DFT results

| crystal | symmetry | system | functional | volume [A^3/atom] | lab value |
|---|---|---|---|---|---|
| BaZrOs$_{3}$PtAl$_{3}$ | Pmmn | - | r2SCAN meta-GGA | 19 | - |
| hexagonal tungsten disilicide | - | spin polarisation off | r²SCAN+rVV10 | 13 | WSi2 (I4/mmm): volume = 13.48 Å³/atom (diffraction) |